First-principles data

Ag2CdSiS4 in Pmn21 was studied in G0W0@r2SCAN, where its computed G0W0 band gap equals 2.40 eV. As measured, Ag2CdSiS4 (Pmn21) has a band gap of 2.56 eV (powder, diffuse reflectance). Within G0W0@r2SCAN, BaSr3Mg8N8 in P2/m is found to have a computed G0W0 band gap of 2.85 eV. Within G0W0@r2SCAN, MgGeP2 in I-42d is found to have a computed G0W0 band gap of 2.31 eV. In the lab, MgGeP2 (sphalerite, F-43m) shows a band gap of 2.0 eV. Within G0W0@r2SCAN, Ag2CdSiO4 in I-4 is found to have a computed G0W0 band gap of 1.55 eV. Within G0W0@r2SCAN, ScAl3N4 in Cm is found to have a computed G0W0 band gap of 5.43 eV. Within G0W0@r2SCAN, Tb2Te3 in Fddd (remark: 4f levels left out) is found to have a computed G0W0 band gap of 1.60 eV. Sr2SF2 in I4/mmm was studied in G0W0@r2SCAN, where its computed G0W0 band gap equals 5.94 eV. MgCd2S3 in Cmc21 was studied in G0W0@r2SCAN, where its computed G0W0 band gap equals 3.44 eV.